Simulation summary

At the r2SCAN level, CuAl₅S₈ thiospinel (600 K) shows a lattice contribution to the thermal conductivity of 3.8 W/m-K, an isotopically pure κph of 3.8 W/m-K, a lattice thermal conductivity κL for 100 nm grains of 2.6 W/m-K, a lattice thermal diffusivity αL of 1.7 mm²/s, a CV of 2.26 MJ/(m³ K) and an anharmonic phonon linewidth as a percentage of phonon frequency (weighted by heat capacity) of 3.6.
According to r2SCAN, BaNd₂ZnO₅ [I4/mcm] (600 K) has a lattice thermal conductivity along the a axis of 1.8 W/m-K, a b-direction phonon thermal conductivity kph of 1.8 W/m-K and a c-axis lattice thermal conductivity of 1.9 W/m-K.
According to PBE0, the C–C complex (CO–CO) in monoclinic zirconia (remark: a level of C_O–C_O may be missing) has an Eb for C(O)⁺¹ + C(O)⁺³ -> (C(O)-C(O))⁺⁴ (> 0 is attractive) of 4.72 eV, an Eb for C(O)⁺¹ + C(O)⁺¹ -> (C(O)-C(O))⁺² (> 0 is attractive) of 5.92 eV, an Eb for C(O)⁻² + C(O)⁺³ -> (C(O)-C(O))⁺¹ (> 0 is attractive) of 5.27 eV, an Eb for C(O)⁻² + C(O)⁺² -> (C(O)-C(O))⁰ (> 0 is attractive) of 4.73 eV, an Eb for C(O)⁻² + C(O)⁰ -> (C(O)-C(O))⁻² (> 0 is attractive) of 2.45 eV and an Eb for C(O)⁻² + C(O)⁻² -> (C(O)-C(O))⁻⁴ (> 0 is attractive) of -0.91 eV.
At the r2SCAN level, ZrPtRuZn [F4̄3m] shows a lowest zone-centre optic mode frequency (negative when imaginary) of 155.8 cm-1.
According to optB88-vdW, CaGa2Se4 [I422] has a volume per atom of 25.5 Å^3/atom. Measurements on CaGa2Se4 (Fddd) find a volume of 25.00 Å³/atom (diffraction).
At the PBEsol level, Pt3AgCu4 [P2/m] shows a calculated energy gap of 0.00 eV.
According to r2SCAN+rVV10, C₁₀H₁₂O₄N₂ [P1̄] has a conduction-band effective mass at 15° from [110] of 2.1 m_e, an effective mass mn* for electrons 24° away from the a axis of 4.6 m_e and an electron mass 2° off the ab-plane normal of 32 m_e.
At the r2SCAN level, YCoP [I4₁md] shows a spontaneous magnetization of 0.16 T and a spin polarization at the Fermi level of -32 %.
According to r2SCAN, a (001)-oriented surface of barium azide [P2₁/m] (N-terminated, with N, N and Ba beneath) has a shift of the outer N atoms toward the vacuum, relative to the slab midplane of -0.07 Å.
At the DD-PBE0 level, SiSe2 [P6322] shows a calculated energy gap of 1.08 eV. Measurements on SiSe2 (phase not stated) find a band gap of 2.4 eV.
According to r2SCAN, LaAgAuGe₂ [I4̄m2] has a bulk modulus K of 95 GPa.
According to r2SCAN shifted to the HSE06 gap, ZnIrNbO₆ [P4₂nm] has a calculated absorption threshold measured from the band-gap energy of 0.09 eV, a direct absorption onset at α = 10 μm⁻¹ of 1.54 eV, an α_dir(589 nm) of 22 per μm and a η_max of an ideal 0.5 μm thick solar cell (direct transitions only) of 29.6 %.
At the HSE06 level, CrV₃O₉ [C2/c] shows an electronic part of the relative permittivity (εel) of 4.04, an index of refraction of 2.01, a linear birefringence of 0.032, a sub-gap reflectivity R of 0.113 and a high-frequency polarizability α∞ of 23.4 Å³ per formula unit.
According to r2SCAN with HSE06 band edges, a Hg vacancy (VHg) in HgP₂ [Pna2₁] (remark: further charges may be stable) has an E(0/-1) - E_VBM of 0.12 eV, an E_CBM - E(0/-1) of 1.80 eV, an E(-1/-2) - E_VBM of 0.24 eV and an E_CBM - E(-1/-2) of 1.68 eV.
At the r2SCAN level, Ga₄Ti₅O₁₆ [C2/m] shows a driving force (−ΔE) for reaction with solid copper of 0.00 eV per Cu atom and a first-step copper uptake by weight of starting material of 0.0 %.
According to r2SCAN+rVV10, Ba4Si3Br2 [P21/c] has a modulus of rigidity of 17.6 GPa, a Young's modulus E of 45.1 GPa, a Poisson ratio (ν) of 0.28, a theoretical density of 4.60 g/cm^3, a bulk modulus of 34.2 GPa and a Ranganathan–Ostoja-Starzewski anisotropy index of 0.28.
At the r2SCAN level, Sr₂Ag₂Ge [C2/c] shows a reflectivity (450 nm) of 53 %, a reflectivity (550 nm) of 55 %, a reflectivity (633 nm) of 55 % and a reflectivity (650 nm) of 55 %.
At the HSE06 level, NbAu₂ [P6/mmm] shows a lowest zone-centre optic mode frequency (negative when imaginary) of 55.60 cm-1.
At the PBEsol level, TiTaSi₂ [P2/m] shows a volume per atom of 15.1 Å^3/atom.
According to ωB97X, C12H4I4Se2S4 [P-1] (at 8 GPa) has a calculated energy gap of 3.70 eV.
According to r2SCAN, NaCaHCl₂ [P4/nmm] has a me* in the ab plane of 0.63 m_e.
According to PET-OMAD-S (machine-learned potential), MgAg2SnSe4 [I-42m] (remark: without LO-TO splitting) has a highest Γ-point phonon frequency of 275 cm-1.
According to r2SCAN, TaNbZn₄ [F4̄3m] has a volume per atom of 14.6 Å^3/atom.
At the r2SCAN level, a (001)-oriented surface of TiSi₂O₆ [C2] shows a surface energy of 0.58 J/m².